1. USbTe in P4/nmm: GGA-PBEsol stiffness matrix element C13 38.68 GPa, stiffness matrix element C33 111.5 GPa, stiffness matrix element C44 39.87 GPa, largest atomic spin magnetic moment 2.280 Bohr magnetons, Poisson's ratio (Voigt–Reuss–Hill average) 0.285 [measured: ordered moment 1.93 μB (tetragonal P4/nmm, single crystal, for U, magnetization)]